DFT results

Q: What does DFT-r2SCAN give for Na2ZnSiS2Se2 (Fmm2) (under biaxial strain of -1.2% in the (010) plane)?
A: The calculated electronic band gap is 1.58 eV.

Task: estimate the r²SCAN+rVV10 result for C34H30N2NiO12 (P-1).
Answer: C44 13.1 GPa, C55 9.4 GPa, C66 32.9 GPa, C14 -5.4 GPa, C15 1.3 GPa and C16 -11.0 GPa

Task: estimate the DFT-r2SCAN result for BaBi2Al2O7 (R32) (remark: signs depend on the cell's orientation).
Answer: d11 coefficient for second-harmonic generation 4.22 pm/V

Task: estimate the DFT-r2SCAN result for ScHfAg4 (P4/mmm).
Answer: calculated density 9.824 g/cc, average distance from each atom to its closest neighbor 2.893 angstrom, lattice parameter a 3.527 angstrom, c-axis lattice parameter 8.900 angstrom and average distance from the Ag site to its 10 nearest neighbors 2.913 angstrom

Q: What does DFT (LDA) give for CdI2-type germanium diiodide (P-3m1)?
A: The V/N is 33.5 A^3/atom.
Measurements on GeI2 (P-6m2) find a volume of 32.94 Å³/atom (diffraction).

Q: What does r²SCAN+U give for ZnFeF5 (P2_1/c)?
A: The V/N is 12.5 A^3/atom.

Q: What does DFT-HSE06 give for N-site S (S(N)) in amorphous Si–N–O (40 at.% Si, 40 at.% N and 20 at.% O) (remark: this method missed its lab check in oxides; a learned potential made the glass)?
A: The standard deviation over sites of the vertical charge transition level above the VBM, charge 0 to +1 is 0.26 eV and the standard deviation over sites of the vertical charge transition level above the VBM, charge 0 to -1 is 0.30 eV.

Task: estimate the DFT-r2SCAN result for Zr9S2 (I4_1/amd).
Answer: average Zr vibrational frequency ω_av 147 cm-1 and average S vibrational frequency ω_av 272 cm-1